[PBE0@PBE] zinc blende ZnS, pressurized to 1.5 GPa: calculated minimum direct band gap = 4.244 eV; vs lab value: ZnS (sphalerite, F-43m) at ambient pressure: band gap = 3.6 eV
[r²SCAN+rVV10] PtNa2S2 [C2/m]: V/N = 20.2 Å^3/atom
[r²SCAN+rVV10] ZrHg3Se2Cl6 [P2_1/c]: V/N = 26.9 Å^3/atom; vs lab value: volume = 27.17 Å³/atom (diffraction)
[r2SCAN meta-GGA] NiNbB2 [Pnma]: crystal density = 7.52 g/cm3, energy above the convex hull of competing phases = -45 meV atom⁻¹, DOS at EF = 0.23 per eV per atom
[r2SCAN meta-GGA] Lu2Si2O7 [C2/m]: net magnetization = 0.00 μB/atom
[r2SCAN meta-GGA] HgPbCs2F6 [Fm-3m]: bulk modulus B0 = 53 GPa
[r2SCAN meta-GGA] Zr4Hf4N [P3m1]: V/N = 20.8 Å^3/atom
[PET-OMat-S (machine-learned potential)] Al3CuNi [P3m1]: elastic tensor component C44 = 72.93 GPa, νH = 0.231, longitudinal wave speed cL in a polycrystal = 6.883 km s⁻¹, aggregate shear-wave velocity VS = 4.071 km s⁻¹, Debye temperature (elastic) = 553.8 K
[GGA-PBE] Cu2SnS3 [Cc]: crystal density = 4.60 g/cm3, energy above the convex hull of competing phases = 18 meV atom⁻¹, E_coh = 3.57 eV atom⁻¹, DOS at EF = 0.03 per eV per atom; vs lab value: density = 4.708 g/cm³ (monoclinic, X-ray density)
[GFN1-xTB (tight binding)] GaN, biaxial ε∥ = -3%, (11-20) plane: lowest Γ-point phonon frequency excluding acoustic modes (imaginary reported as negative) = 92.92 cm⁻¹
[HSE06 hybrid DFT] NiLaSb [P6_3/mmc]: calculated VBM–CBM gap = 0.00 eV
[HSE06 hybrid DFT] alpha-NaN3: ΔHf = -0.01 eV atom⁻¹; vs lab value: NaN3 (R-3m): formation enthalpy = 21.25 kJ/mol (298 K)
[r2SCAN meta-GGA] LiBH4 [P6_3]: crystal density = 0.74 g/cm3, energy above the convex hull of competing phases = 29 meV atom⁻¹, E_coh = 3.20 eV atom⁻¹; vs lab value: LiBH4 (orthorhombic, Pnma): density = 0.66 g/cm³
[GGA-PBE] TaCs3Te4 [P-42_1c]: ΔHf = -0.84 eV atom⁻¹
[SevenNet-0 (machine-learned potential)] MoNbSiC [P-6m2]: V/N = 13.6 Å^3/atom
[r²SCAN+rVV10] Re2Se3S [Imm2]: ΔHf = -0.49 eV atom⁻¹
[a calculation of effective masses (r²SCAN on HSE06+D3's structure, without spin-orbit coupling)] Bi2ZnMgCa [P3m1]: lowest hole effective mass in any crystal direction = 0.24 m0, largest principal effective mass of holes = 0.49 m0, density of states effective mass of holes mdh = 0.51 m0, separation ΔE between the top valence band and the next lower band at the hole band edge = 0.00 eV, smallest energy separation to the next band among states near the valence band maximum = 0.00 eV
[Boltzmann equation in PET-MAD (on a structure that the potential relaxed and DFT didn't)] ZrHgP2O8 [I-4m2], temperature: 300: average lattice thermal conductivity at 300 K from the Boltzmann transport equation with a machine-learned potential = 5.40 W/(m·K), BTE-calculated κ_latt in the direction of easiest heat flow at 300 K (ML interatomic potential) = 7.20 W/(m·K), phonon thermal conductivity κph in the direction where it is lowest, from the Boltzmann equation with an ML potential at 300 K = 4.50 W/(m·K), κph anisotropy ratio (max/min, 300 K, MLFF + BTE) = 1.60, mean phonon thermal conductivity κph at 300 K for isotopically pure material (Boltzmann transport, machine-learned force field) = 5.50 W/(m·K), average fractional linewidth Γ/ω at T = 300 K from the phonon BTE with an ML potential = 1.8 %
[r²SCAN+rVV10 with independent particles and HSE06's gap, where absorption reaches 1 per μm] Ti2O7C2 [C2/m], gap: HSE06, wavelength: 589, thickness: 500: photon energy at α = 1 × 10⁴ cm⁻¹ = 4.06 eV
[GGA-PBE] MnK4SbCl3 [P4/nmm]: net magnetization = 0.00 μB/atom
[r2SCAN meta-GGA] Al2MgH8 [Immm]: ΔHf = -0.10 eV atom⁻¹; vs lab value: Al2MgH8 (P-3m1): formation enthalpy = -70.6 kJ/mol, or -0.06652 eV/atom (powder, 298.15 K, calorimetry)
[GGA-PBE] CuMn2LiN [P4/mmm]: max. atomic moment = 2.15 μ_B, magnetization = 0.00 T, abs(P(EF)) = 0.0 %, E(lowest non-FM order) − E(FM) = -125 meV per magnetic atom
[r2SCAN meta-GGA] Sr(BF4)(HF2) [P2]: crystal density = 3.17 g/cm3, energy above the convex hull of competing phases = 52 meV atom⁻¹, E_coh = 4.90 eV atom⁻¹
[AM05] beta1-AlCu3 [Fm-3m], biaxial ε∥ = +1.6%, (001) plane: DOS within ~0.2 eV of EF = 0.264 states/eV per atom, average Fermi velocity = 11.84 10⁵ m/s, energy relative to the unstrained structure = 0.588 meV atom⁻¹, mean biaxial stress (tension positive) = 0.197 GPa